Crystal & Space group & Case & observed & Theory & Remark & Result \\
\hline
Al2InAs3 & P3m1 & - & - & PBEsol+D3(BJ) & - & CBM effective mass 0.07 m_e \\
ordered WTe0.5Se0.5S & Pmn2_1 & - & - & hybrid DFT (HSE06) & - & calculated E_g (direct) 1.76 eV \\
SnCs2Ge3O9 & P6_3/m & gap: G0W0 & - & the Bethe-Salpeter equation (on r2SCAN's bands) & - & BSE binding energy of the lowest singlet exciton 0.630 eV; splitting between the lowest singlet and the lowest bright exciton 223 meV; energy of the first non-dark singlet exciton relative to the lowest singlet 223 meV; first bright exciton's total oscillator strength 0.24 per nm³; lowest bright exciton oscillator strength for optimally polarised light 0.7 per nm³; E(S_1) − E(T_1) 233.1 meV \\
Lu6Co2Ga & Immm & - & - & DFT (r2SCAN) & the magnetic order is undecided & total magnetic moment per atom 0.00 Bohr magnetons per atom \\
ZnGeN2 & R-3m & - & - & DFT (PBEsol) & - & CBM effective mass 0.43 m_e \\
ordered Sc0.5Al0.5N & R3m & ε_[1-100] = +0.8%, uniaxial & - & PET-MAD-S 1.6 (machine-learned potential) & - & E_strained − E_unstrained 0.544 meV atom⁻¹; uniaxial stress (tension positive) 1.715 GPa \\
CsSbSe2 & P2_1/c & - & volume = 35.65 Å³/atom (diffraction) & r2SCAN+rVV10 & - & mean atomic volume 35.2 Å3/atom \\
TaCu3Te2Se2 & Cmm2 & gap: HSE06, wavelength: 589, thickness: 500 & - & DFT (r2SCAN) & - & calculated E_P at the smallest direct gap 0.06 eV \\
Tc2MoSi & P4/mmm & - & - & DFT (r2SCAN) & - & mass per unit volume 9.56 g/cc; energy of cohesion 5.98 eV/atom; N(E_F) 0.57 per eV per atom \\
Tl3AsS3 & R3m & - & density = 7.1 g/cm³ (ellisite, synthetic) & r2SCAN+rVV10 & - & mass per unit volume 7.05 g/cc; formation energy ΔE_cp relative to the most competing phases -26 meV atom⁻¹; energy of cohesion 3.16 eV/atom \\
Ru2NaO4 & P-1 & - & - & r2SCAN+rVV10 & - & mean atomic volume 12.1 Å3/atom \\
RbAgH2 & Immm & - & - & DFT (r2SCAN) & - & E_f -0.10 eV/atom \\
Pt2PaLu & Fm-3m & - & - & DFT (r2SCAN) & - & mean atomic volume 21.0 Å3/atom \\
LuF2 & Fm-3m & - & - & DFT (r2SCAN) & - & total magnetic moment per atom 0.29 Bohr magnetons per atom \\
stangersite (SnGeS3) & P21/c & - & - & DFT (PBE) & - & E_f -0.35 eV/atom \\
L12 Au3Li & - & - & volume = 15.68 Å³/atom (diffraction) & DFT (r2SCAN) & - & mean atomic volume 16.3 Å3/atom \\
Li & Fm-3m & - & volume = 21.35 Å³/atom (diffraction) & DFT (PBEsol) & - & mean atomic volume 20.2 Å3/atom \\
Zr3Al2C4 & R-3m & - & - & r2SCAN+rVV10, from the optical spectrum & - & Drude plasma energy ħω_p 3.81 eV \\
YInN2 & P-4m2 & - & - & DFT (PBEsol) & - & E_f -0.77 eV/atom \\
MgNaBO3 & C2/c & - & - & DFT (r2SCAN) & - & high-frequency dielectric constant ε_∞ 2.60; frequency of the lowest-lying optical mode 80 cm-1; frequency of the highest optical mode at the Γ point (LO–TO splitting included) 1416 cm-1; dielectric factor 1/ε∞ − 1/ε0 in the Fröhlich coupling 0.258 \\
Rh2FeO6 & P4_2/mnm & - & - & r2SCAN+U & - & total magnetic moment per atom 0.00 Bohr magnetons per atom \\
Al4OsCo3 & Im-3m & - & - & DFT (LDA) & - & mean atomic volume 11.7 Å3/atom \\
Nb3SnS6 & R-3m & - & - & DFT (r2SCAN) & - & E_f -1.11 eV/atom \\
Al3Zn9Ti2Zr4 & R-3m & - & - & DFT (PBE) & - & E_f -0.33 eV/atom \\
Sn3In3Fe2O7 & R3m & - & - & r2SCAN+rVV10 & - & E_f -1.30 eV/atom \\
AuAg2Y2 & I4/mmm & - & - & DFT (r2SCAN) & - & mass per unit volume 8.93 g/cc; formation energy ΔE_cp relative to the most competing phases 36 meV atom⁻¹; energy of cohesion 4.02 eV/atom; N(E_F) 0.54 per eV per atom \\
VSbO4 & P-42_1m & - & VSbO4 (P42/mnm): density = 5980 kg/m³ & r2SCAN+U & - & mass per unit volume 5.94 g/cc; formation energy ΔE_cp relative to the most competing phases -28 meV atom⁻¹ \\
AlFe2Y3Si2 & Cmcm & double counting: fixed, kelvin: 600 & - & PBEsol+DMFT at 600 K with a fixed double counting & - & smaller of the magnetic-ion shares of the valence and conduction band edge states in DMFT, taken as 0 when no gap exists or a wide band sets it 0.0 % \\
Pt5InP & P4/mmm & - & - & anisotropic Eliashberg theory in PBEsol & - & anisotropic Eliashberg T_c 0.0 K \\
C incorporated into Al8Ga28N36 & - & - & - & VASP (PBE+U) & - & transition level referenced to the VBM 1.021 eV; PL energy 2.31 eV; radiative electron-capture coefficient C_n 0.413 10⁻¹³ cm³/s \\
BeLiOF & P-3m1 & - & - & DFT (r2SCAN) & - & calculated band gap 8.66 eV \\
YAl3N4 & R-3m & - & - & DFT (PBEsol) & - & lowest q = 0 optical phonon frequency ν_opt (minus sign if imaginary) 115.4 cm-1 \\